SrFe4Sb12 (Im-3): calculated and measured properties

### Lattice constant a
| source | value | notes |
|---|---|---|
| DFT-PBE | 9.218 Å | calculated |
| experiment | 9.178 Å | filled skutterudite |
| experiment | 9.16 Å | powder, 3 K, diffraction |

### Band gap
| source | value | notes |
|---|---|---|
| DFT-PBE | 0.00 eV | calculated |
| RPBE | 0.00 eV | calculated |
| DFT-r2SCAN | 0.00 eV | calculated |
| r2SCAN+rVV10 | 0.00 eV | calculated |
| experiment | 0 eV | filled skutterudite, a metal, no gap |

### Bulk modulus
| source | value | notes |
|---|---|---|
| DFT-r2SCAN | 63 GPa | calculated |
| experiment | 91 GPa | filled skutterudite, 300 K, high-pressure synchrotron powder XRD |